DFT results

- KSbTe2 (R-3m, No. 166): HSE computed E_g^dir 1.66 eV
- Mn3CrO8 (P1, No. 1): r²SCAN+U computed E_g^dir 0.82 eV
- Cs2GeTe3 (C2/m): r²SCAN+rVV10 computed E_g^dir 1.06 eV
- RbMgAlF6 (Imma, No. 74): r²SCAN computed E_g^dir 7.78 eV
- K2TiH6 (R32): r²SCAN computed E_g^dir 3.29 eV
- Na5AuSe12 (P21, No. 4): HSE computed E_g^dir 1.64 eV
- silver orthoborate-II: HSE computed E_g^dir 1.84 eV
- Bi3InSn2Se8 (C2/m, No. 12): HSE computed E_g^dir 0.73 eV
- Cs2AgCuCl6 (I4/mmm, No. 139): HSE computed E_g^dir 0.91 eV, density 3.66 g/cc, energy above the convex hull of competing phases 33 meV atom⁻¹
- RbTiF5 (I4/mmm, No. 139): HSE computed E_g^dir 6.14 eV
- LiC2O2 (I-4, No. 82): r²SCAN computed E_g^dir 2.63 eV
- EuZnSbF (P4/nmm, No. 129): r²SCAN+rVV10 computed E_g^dir 0.09 eV
- r-boron nitride (R3m, No. 160): HSE06+D3 computed E_g^dir 6.14 eV, density 2.34 g/cc, energy above the convex hull of competing phases 29 meV atom⁻¹ [observed: density 2.25 g/cm³ (rhombohedral); BN (hexagonal (layered), P63/mmc): smallest direct gap 6.42 eV (film, 300 K, photocurrent excitation spectroscopy)]
- RbLi2AcF6 (P4/mmm, No. 123): HSE computed E_g^dir 8.78 eV
- Ag2Pb2O3 (P-1, No. 2): HSE computed E_g^dir 1.45 eV
- Ba2CeF8 (I4/mmm, No. 139): HSE computed E_g^dir 4.83 eV